DFT results

α-F3Fe was studied in r2SCAN+U, where its density equals 3.66 g/cm³ and its energy above competing phases equals -275 meV/atom. Experimentally, F3Fe (R-3c) has a density of 3.52 g/cm³ (D0_12).
Ag2Au3Zn2 (space group C2/m) was studied in r2SCAN meta-GGA, where its electrons per atom (filled shells, Ag 4d) equals 9.9, its band centre from the Fermi level (filled shells, Ag 4d) equals -5.02 eV, its electrons per atom (filled shells, Au 5d) equals 9.8, its band centre from the Fermi level (filled shells, Au 5d) equals -4.73 eV, its electrons per atom (filled shells, Zn 3d) equals 10 and its band centre from the Fermi level (filled shells, Zn 3d) equals -7.76 eV.
the CaZr0.25Hf0.75O3–YScO3 heterointerface, pseudomorphic on CaZr0.25Hf0.75O3(001) was studied in a dielectric-dependent hybrid + spin-orbit coupling (remark: this method failed a lab check: barrier for electrons), where its electron barrier from the first layer into the second equals 0.590 eV.
Within HSE06 hybrid DFT, Al on Ga's site next to a vacancy of Zn in InGaZnO4 (space group P2/m) (an ordered alloy) (remark: the host may rearrange around Al_Ga–v_Zn(+1); a lower state of Al_Ga–v_Zn(+1) may be missing; Al_Ga–v_Zn can rearrange into a lower defect; the host may rearrange around v_Zn(+1); a lower state of v_Zn(+1) may be missing) is found to have a binding energy (positive if they attract) (Fermi level at the valence band's top) of 0.04 eV.
Within r2SCAN+D4, BaBiIO2 (space group I4mm) is found to have a volume of 24.4 Å³/atom. Experiment gives BaBiIO2 (Cmcm) a volume of 24.69 Å³/atom (diffraction).
antifluorite Na2O was studied in rVV10, where its volume equals 14.3 Å³/atom. When it is measured, the volume is 14.25 Å³/atom (diffraction).
K5S6V2 (space group C2/c) was studied in r2SCAN+rVV10, where its volume equals 28.9 Å³/atom.
AuCuMgSiTe4 (space group I-4) was studied in HSE06+D3, where its theoretical band gap equals 1.46 eV.
Within r2SCAN with HSE06 band edges, Ge_As in As4Mg (space group P41212) (8b position, fractional coordinates 0.07, 0.68, 0.8, optimal growth conditions for forming the defect) is found to have a formation energy with Fermi level at valence band top (charge 0) of 1.09 eV and a formation energy with Fermi level at valence band top (charge -1) of 1.16 eV.
Ti2PdPtCu2Al2 (space group P-4m2) was studied in r2SCAN meta-GGA, where its field gradient Vzz (Ti) equals 0.81 ×10²¹ V/m², its field gradient's asymmetry (Ti) equals 0.98, its quadrupole coupling size (Ti) equals 4.87 MHz, its highest NQR line (Ti) equals 0.936 MHz, its field gradient Vzz (Pd) equals 0.11 ×10²¹ V/m² and its field gradient's asymmetry (Pd) equals 0.00.
rock-salt SnS (space group Fm-3m) was studied in r2SCAN+rVV10, where its energy of formation equals -0.43 eV/atom. Measurements on SnS (Pnma) find a formation enthalpy of -100 kJ/mol (298 K).
Electrons in Zn8Se7S (space group F-43m) was studied in PBEsol on HSE06 bands, where its highest phonon energy equals 36 meV.
Within r2SCAN+U, CaFeLaNiO6 (space group Pc) is found to have a bulk modulus of 165 GPa.
Within r2SCAN meta-GGA, CN3O4Sc8 (space group R-3m) is found to have a mean Bader basin volume (Sc) of 9.1 Å³, a mean Bader basin volume (C) of 15.4 Å³, a mean Bader basin volume (O) of 12.9 Å³ and a mean Bader basin volume (N) of 13.9 Å³.
FeIrTa2V4 (space group Pm) (-0.5% uniaxial strain parallel to [010]) was studied in r2SCAN meta-GGA, where its longest distance from Ir to its first shell of neighbours equals 2.784 Å and its mean transverse strain equals 0.119 %.
Within r2SCAN meta-GGA, Na2O7PbV2 (space group R32) is found to have an energy above hull of 76 meV/atom, a cohesive energy of 5.10 eV/atom, a density of 3.44 g/cm³ and a formation energy with spin-orbit coupling of -2.218 eV/atom.